Simulation summary

crystal & symmetry & case & functional & remark & result & lab value \\
\hline
Nb14MoGa & P4/mmm & - & r²SCAN & - & partial DOS of Nb 4d states at E$_F$ per eV and Nb atom 1.06; partial DOS of Mo 4d states at E$_F$ per eV and Mo atom 0.75; partial DOS of Ga 4s states at E$_F$ per eV and Ga atom 0.11; partial DOS of Ga 4p states at E$_F$ per eV and Ga atom 0.31 & - \\
K$_3$NaP$_2$O$_7$ & C222$_1$ & - & r²SCAN shifted to the HSE06 gap & - & index of refraction along a at a wavelength of 589 nm 1.53; refractive index n$_b$ at 589 nm 1.53; refractive index n in the crystallographic c direction at λ = 589 nm 1.52 & - \\
Ba$_2$V$_3$O$_9$ & P2$_1$ & - & PBEsol+U & signs depend on the cell's orientation & piezoelectric strain constant d34 -2.3 pC/N; piezoelectric strain constant d36 0.4 pC/N & - \\
P-1 HfZrO4(001) [baddeleyite (001)] on F-43m BN(100) & - & - & r²SCAN+rVV10 & - & work of separation (WoS) 4.89 J m-2; d$_{min}$ (film–substrate) 1.49 Å; interface dipole -3.42 eV & - \\
γ-TiAl & P4/mmm & - & r²SCAN & - & formation energy per atom -0.45 eV/atom & formation enthalpy -72.7 kJ/mol \\
AgZnInTe3 & Cm & - & HSE06 & - & formation energy per atom -0.47 eV/atom & - \\
RbAg$_2$AuS$_2$ & C2/c & - & r²SCAN-L & doubtful: it includes the strain energy of another functional's geometry & total energy with respect to the C2/m configuration with 67% unlike-atom pairs 0.906 meV atom⁻¹ & - \\
Ti$_3$Pd$_2$Cu & Cmmm & - & r²SCAN & - & partial DOS of Ti 3d states at E$_F$ per eV and Ti atom 1.11; partial DOS of Pd 4d states at E$_F$ per eV and Pd atom 0.25; partial DOS of Cu 3d states at E$_F$ per eV and Cu atom 0.16 & - \\
LaPd$_2$Sn$_2$ & I4/mmm & recoil-free γ-ray resonance absorption by tin-119 & r²SCAN & - & isomeric shift of Sn referred to CaSnO$_3$ or SnO$_2$ 1.72 mm/s; electric quadrupole splitting at the tin nucleus -0.86 mm/s; principal component of the electric field gradient at the tin site 10.4 ×10²¹ V/m²; EFG asymmetry (Sn) 0.00 & - \\
Y$_2$Ni$_3$Zn & P6$_3$/mmc & - & r²SCAN & - & imaginary part of the interband dielectric function at 3 eV 12; imaginary part of the interband dielectric function at 5 eV 5.2 & - \\
calcium oxalate & Pmna & - & r²SCAN & - & centre of the most intense infrared absorption band 1631 cm^-1; maximum IR mode intensity 1293 km/mol; summed IR intensity ΣI_IR 4114 km/mol; ω$_{LO}$,max 1735 cm^-1 & - \\
Hf$_3$Ni$_2$Si$_4$ & C2/m & - & r²SCAN & - & partial DOS of Hf 5d states at E$_F$ per eV and Hf atom 0.56; partial DOS of Ni 3d states at E$_F$ per eV and Ni atom 0.26; partial DOS of Si 3p states at E$_F$ per eV and Si atom 0.091 & - \\